DFT results

zirconium monochloride (ZrCl), isolated sheet
functional: PBE+D3(BJ)
remark: doubtful
density of states within about 0.2 eV of the Fermi level: 0.243 states/eV per atom

BaYCuSe3 (space group Cmcm)
functional: r2SCAN+rVV10
net magnetic moment: 0.00 μB per atom

CaYRu4Si4 (space group P4/mmm)
functional: PBEsol
logarithmic mean energy of the phonons that couple: 21.2 meV
product of λ and the phonons' mean square energy: 256 meV²

TaNbSi2 (space group Fm-3m)
functional: PBEsol
lowest optical phonon at the zone centre (negative if imaginary): 96.98 cm⁻¹

calcite-type magnesium carbonate, at 9 GPa
functional: PET-MAD-S 1.6 (machine-learned potential)
volume: 8.7 Å³ per atom
experiment: MgCO3 (R-3c) at ambient pressure: volume 9.31 Å³/atom (diffraction)

TiRhAl2 (space group P-6m2)
functional: r2SCAN
formation energy: -0.55 eV per atom

HgZnS2 (space group P3m1)
functional: PBEsol
hole mass (harmonic mean over directions): 0.172 m_e
shear modulus (Hill average): 22.31 GPa
Young's modulus (Hill average): 60.20 GPa
elastic constant C11: 91.12 GPa
elastic constant C12: 50.83 GPa

InGa5Al2P8 (space group Cm)
functional: PET-OMat-S+D3(BJ) (machine-learned potential)
volume: 20.8 Å³ per atom